## Na4H6Se2O11 (Fdd2, 184 atoms per cell, 100 K, diffraction)
Experimental results
volume of the conventional unit cell: 2050 Å³

## Mo8Ga41 (V8Ga41 type, R-3, hexagonal axes, 147 atoms per cell, 300 K, hexagonal setting, powder XRD)
Experimental results
volume of the conventional unit cell: 2570 Å³

## Fe2CuP4O14 (P21/c, Z = 2, 298 K, diffraction)
Experimental results
volume of the conventional unit cell: 532 Å³

## InCuSe2 (I-42d, Z = 4, diffraction)
Experimental results
volume of the conventional unit cell: 388 Å³

## HgBa2CuO4 (Hg-1201, P4/mmm, Z = 1)
Experimental results
volume of the conventional unit cell: 143 Å³

## Cs3Lu2Cl9 (Cs3Tl2Cl9 type, R-3c, hexagonal axes, 84 atoms per cell, Guinier powder diffraction)
Experimental results
volume of the conventional unit cell: 2650 Å³

## LiH5C3O2 (P21/c, Z = 4, 160 K, diffraction)
Experimental results
volume of the conventional unit cell: 412 Å³

## VS (P63/mmc, Z = 2, diffraction)
Experimental results
volume of the conventional unit cell: 57 Å³